Computed values

EuAu3(CN)6·3H2O (#193) by r²SCAN+rVV10 -> energy above hull 274 meV/atom, cohesive energy 4.81 eV/atom, states at Fermi level 0.28 per eV per atom, unenhanced Sommerfeld coefficient 16.8 mJ/(mol K²), density 4.86 g/cm³, formation energy with spin-orbit coupling -0.356 eV/atom
La6AgTe5 (#12) by r²SCAN+rVV10 -> energy above hull 13 meV/atom, cohesive energy 4.98 eV/atom, states at Fermi level 0.59 per eV per atom, unenhanced Sommerfeld coefficient 16.6 mJ/(mol K²), density 6.56 g/cm³, formation energy with spin-orbit coupling -1.558 eV/atom
Mn2P (Pnma) by r2SCAN meta-GGA -> energy above hull 0.0 meV/atom, cohesive energy 3.83 eV/atom, states at Fermi level 0.25 per eV per atom, unenhanced Sommerfeld coefficient 1.77 mJ/(mol K²), density 6.50 g/cm³; vs experiment: Mn2P (P-62m): Sommerfeld coefficient = 23.7 mJ/(mol K²) (by adiabatic calorimetry), density = 6.33 g/cm³
Li2Mg3Au2Cd (#115) by r2SCAN meta-GGA -> energy above hull 0.0 meV/atom, cohesive energy 2.50 eV/atom, states at Fermi level 0.30 per eV per atom, unenhanced Sommerfeld coefficient 5.60 mJ/(mol K²), density 7.04 g/cm³, formation energy with spin-orbit coupling -0.486 eV/atom
Rb2InBiH (#11) by r²SCAN+rVV10 -> energy above hull 59 meV/atom, cohesive energy 2.16 eV/atom, states at Fermi level 0.10 per eV per atom, unenhanced Sommerfeld coefficient 1.25 mJ/(mol K²), density 5.06 g/cm³, formation energy with spin-orbit coupling -0.320 eV/atom
CoAl with Pt on 5 of 10 Co sites by r2SCAN meta-GGA -> volume change on forming from the elements -9.42 %, heat of formation -0.806 eV/atom, energy above competing phases 0.020 eV/atom
TiAg2Al (#225) by PBEsol+DMFT -> electronic heat capacity coefficient γ 6.040 mJ/(mol K²)
Co2CuSn4 (#12) by PBEsol+DMFT -> electronic heat capacity coefficient γ 18.466 mJ/(mol K²)
Zr3NbTi2Ge4 (#38), biaxially strained by +1.6% in the (100) plane by PBEsol+DMFT -> electronic heat capacity coefficient γ 22.25 mJ/(mol K²)
LaPd8In2 (#12) by r2SCAN meta-GGA -> energy above hull 77 meV/atom, cohesive energy 4.33 eV/atom, states at Fermi level 0.39 per eV per atom, unenhanced Sommerfeld coefficient 10.0 mJ/(mol K²), density 10.7 g/cm³
V6W5Mo (#71), (001) facet, 12.9 Å thick film by PBEsol+DMFT -> electronic heat capacity coefficient γ 27.38 mJ/(mol K²)
NiRhAsO6 (#163) by r²SCAN+U -> energy above hull 86 meV/atom, states at Fermi level 0.13 per eV per atom, unenhanced Sommerfeld coefficient 2.88 mJ/(mol K²), density 6.08 g/cm³
CaYIrGa (#38) by r2SCAN meta-GGA -> energy above hull 70 meV/atom, cohesive energy 4.71 eV/atom, states at Fermi level 0.64 per eV per atom, unenhanced Sommerfeld coefficient 6.00 mJ/(mol K²), density 6.99 g/cm³, formation energy with spin-orbit coupling -0.659 eV/atom
alpha-NiS by PBEsol+DMFT -> electronic heat capacity coefficient γ 4.010 mJ/(mol K²); vs experiment: Sommerfeld coefficient = 6 mJ/(mol K²) (NiAs type, approximate, metallic high-temperature or high-pressure phase)
Sr2PtAu3 (#25) by r2SCAN meta-GGA -> energy above hull 63 meV/atom, cohesive energy 4.02 eV/atom, states at Fermi level 0.33 per eV per atom, unenhanced Sommerfeld coefficient 4.68 mJ/(mol K²), density 10.62 g/cm³, formation energy with spin-orbit coupling -0.749 eV/atom
a-(In2O3)0.29(ZnO)0.413(GeO2)0.297 by r²SCAN+rVV10 (remark: a learned potential made the glass) -> vibrational entropy at 300 K 2.63 k_B per atom, zero-point energy 64.4 meV/atom
double perovskite Ba2MnMoO6 (Fm-3m) by r²SCAN+U -> vibrational entropy (50 K) 21 J/(mol K), vibrational entropy (100 K) 74 J/(mol K), vibrational entropy (200 K) 172 J/(mol K), vibrational entropy (298 K) 248 J/(mol K), vibrational entropy (600 K) 404 J/(mol K), vibrational entropy (1000 K) 528 J/(mol K)
RbK5Si6B18 (#156) by r²SCAN, harmonic -> ratio of the lowest phonon gap's upper edge to its lower (1 if there is no gap) by r2SCAN 1.05, zero-point energy by r2SCAN 91.6 meV per atom, vibrational entropy at 298 K by r2SCAN 411 J/(mol K)
Sc2IrAgGa4 (#38) by r2SCAN meta-GGA -> energy above hull 72 meV/atom, cohesive energy 4.28 eV/atom, states at Fermi level 0.39 per eV per atom, unenhanced Sommerfeld coefficient 7.36 mJ/(mol K²), density 8.14 g/cm³, formation energy with spin-orbit coupling -0.607 eV/atom
a-Ga24Se76 (at.%) by r²SCAN+rVV10 (remark: a learned potential made the glass) -> vibrational entropy at 300 K 4.90 k_B per atom, zero-point energy 26.7 meV/atom
Rh2Zn (#12) by r2SCAN meta-GGA -> energy above hull 75 meV/atom, cohesive energy 4.33 eV/atom, states at Fermi level 0.90 per eV per atom, unenhanced Sommerfeld coefficient 6.36 mJ/(mol K²), density 11.02 g/cm³
Na2Cd(SO4)2·4H2O (P21/c) by r2SCAN meta-GGA -> vibrational entropy (50 K) 40 J/(mol K), vibrational entropy (100 K) 127 J/(mol K), vibrational entropy (200 K) 282 J/(mol K), vibrational entropy (298 K) 408 J/(mol K), vibrational entropy (600 K) 698 J/(mol K), vibrational entropy (1000 K) 952 J/(mol K)
DyNi2Ge2 (#139) by r2SCAN meta-GGA -> energy above hull 0.0 meV/atom, states at Fermi level 0.61 per eV per atom, unenhanced Sommerfeld coefficient 7.20 mJ/(mol K²), density 8.93 g/cm³
BaSrF4 (#123) by PBEsol, quasi-harmonic to first order, at constant pressure, with the electrons' part, if any -> heat capacity at constant pressure at 300 K by PBEsol 143.4 J/(mol K)